Computed values

[r2SCAN meta-GGA] VTi₄N₄ (#87): quadrupole coupling size (V) = 1.85 MHz, highest NQR line (V) = 0.397 MHz, field gradient Vzz (N) = -0.73 ×10²¹ V/m², field gradient's asymmetry (N) = 0.86, quadrupole coupling size (N) = 0.362 MHz, highest NQR line (N) = 0.349 MHz
[r2SCAN meta-GGA] Zr7Ni8Sb8 (F-43m): shear modulus = 67 GPa, Young's modulus = 171 GPa
[r2SCAN meta-GGA] TlCe₃ (#221): states at Fermi level with spin-orbit coupling = 1.90 per eV per atom
[HSE06 + spin-orbit coupling] Bi₂Te₂O₇ (#12), holes in the valence band: Seebeck coefficient at 900 K (doping 1e+18 per cm³) = 745 μV/K, Seebeck coefficient at 900 K (doping 1e+19 per cm³) = 547 μV/K, Seebeck coefficient at 900 K (doping 1e+20 per cm³) = 349 μV/K, Seebeck coefficient at 900 K (doping 1e+21 per cm³) = 152 μV/K
[r2SCAN meta-GGA] H_i at the Pt(110)/β-Ga₂O₃(100) interface, at a coverage of 1.89 × 10¹⁴ atoms cm⁻² (remark: a lone dopant may differ; an idealized interface; this method failed its lab check on Si and Ge): electron barrier = 0.40 eV, hole barrier = 2.62 eV
[r2SCAN+U+rVV10] Ga2TiO4Se (P1): formation energy = -2.2 eV/atom
[r2SCAN meta-GGA] barium thiocyanate (Ba(SCN)₂) (#15), (31-1) face: surface energy = 0.2 J/m2
[PBE0] HfSiO4 (I41/amd), vacancy of Hf next to a vacancy of O (remark: v_Hf–v_O(-4) may not be converged; v_Hf(-4) may not be converged): binding energy (positive if they attract) (v_Hf(-4) + v_O(0) → v_Hf–v_O(-4)) = 0.89 eV
[r2SCAN+rVV10] beta-silylpotassium: bulk modulus = 15 GPa
[r2SCAN meta-GGA] Mg₂BaP₂ (#139): electron effective mass = 0.31 m_e
[r2SCANh] Dy₃SbO₃ (#12) (remark: 4f moments left out): magnetic moment = 0.0 μB/atom
[r2SCAN+rVV10] Ti(CO3)2 (R-3): magnetic moment = 0.0 μB/atom
[PBEsol+DMFT] Ti₂ZrN₃ (#164), Mn-on-Ti substitution (Mn(Ti)) (site 1 of 2), with 25% manganese: largest lasting moment of a d shell in the paramagnet = 1.849 μB, largest instantaneous moment of a d shell = 2.435 μB
[r2SCAN+U shifted to the HSE06 gap] VPO₅H (#15): onset of direct absorption at 1 per μm = 3.10 eV, computed onset above band gap = 0.30 eV, onset of direct absorption at 10 per μm = 4.00 eV, direct absorption at 589 nm = 0.00 per μm, efficiency of an ideal solar cell 0.5 μm thick by direct absorption = 3.7 %
[r2SCAN meta-GGA] CeLaH₂Se₂ (#187): mean Bader charge (La) = 1.83 e, mean Bader charge (Ce) = 1.81 e, mean Bader charge (H) = -0.61 e, mean Bader charge (Se) = -1.21 e
[r2SCAN meta-GGA] Ga₅Rh₆ (#71): resistivity times mean free path along worst axis = 14.1 ×10⁻¹⁶ Ω m²
[r2SCAN+rVV10 shifted to the HSE06 gap] C₁₈H₂₀Cl₆N₂O₂Pt (#2): onset of direct absorption at 1 per μm = 3.55 eV, computed onset above band gap = 0.20 eV, onset of direct absorption at 10 per μm = 3.89 eV, direct absorption at 589 nm = 0.00 per μm, efficiency of an ideal solar cell 0.5 μm thick by direct absorption = 1.1 %
[r2SCAN meta-GGA] HfBa₄O₆ (#167), neutral O vacancy (V(O)), O-rich: formation energy = 6.5 eV
[r2SCAN with HSE06 band edges] aluminium vanadate (AlVO₄) (#2), Cl-on-O substitution (Cl(O)), Wyckoff position 2i (0.48, 0.38, 0.29) (remark: further charges may be stable): transition level above valence band (+1/0) = 3.05 eV, transition level below conduction band (+1/0) = 1.67 eV
[r2SCAN meta-GGA] TaB (Fm-3m): bulk modulus = 264 GPa [measured: TaB (Cmcm): bulk modulus 302 GPa (compression measurement)]
[r2SCAN meta-GGA] BiSr₃O₆ (#148): formation energy = -2.2 eV/atom
[r2SCAN meta-GGA] Ni₆Zr₃As₅ (#59): resistivity times mean free path along worst axis = 34.2 ×10⁻¹⁶ Ω m²
[r2SCAN shifted to the HSE06 gap] AgTaO₅Se (#57): refractive index at long wavelengths = 2.03, electronic permittivity = 4.12, refractive index at 589 nm = 2.08, birefringence at long wavelengths = 0.049, birefringence at 589 nm = 0.056, Abbe number = 28
[r2SCAN meta-GGA] VMnBiO₅ (#2), manganese 2p core state, reference: ferromagnetic MnP, in space group 62: initial state part of the shift = -2.04 eV
[r2SCAN+rVV10] Ba8GeN2 (C2/m): nearest neighbours (Ba–N) = 2.42 Å, nearest neighbours (Ba–Ge) = 3.27 Å
[r2SCAN meta-GGA] LiCa2AuN2 (P42/mnm): electron mass (in the ab plane) = 0.64 m_e, electron mass (along c) = 5.0 m_e
[BEEF-vdW] WGa3 (Pmm2): formation energy = 0.2 eV/atom
[r2SCAN+rVV10] Ba₂GeS₄ (#62), excess electron self-trapped as a small polaron (remark: The perfect crystal gains by a distortion that a defect or a carrier set off in another calculation, so it is probably unstable at 0 K, and these numbers are for the undistorted form): trapping energy = 0.47 eV, level below conduction band = 1.72 eV, distortion energy = 1.25 eV, hopping barrier = 0.32 eV
[r2SCAN+U] MoScO₄ (#60): gain of a spin spiral over the lowest collinear order = 0.0 meV per magnetic atom, share of a twist's cost that competing couplings take away = 0.00 %, angle from collinear of the spiral's nearest spins that turn = 0.00 °, twist of the spin spiral = 0 ° per nm
[r2SCAN meta-GGA] Ni₆Nb₅Ta₂ (#166): resistivity times mean free path along worst axis = 15.5 ×10⁻¹⁶ Ω m²
[r2SCAN meta-GGA] Al₂TeS₄ (#87), at 300 kelvin: median free path (heat carriers) = 56 nm, median speed (heat carriers) = 2.5 km/s, median lifetime (heat carriers) = 22 ps
[r2SCAN meta-GGA] AlCr₄Nb (#216): colour CIELAB (L*) = 84, colour CIELAB (a*) = -3, colour CIELAB (b*) = 3, colour CIELAB (C*) = 4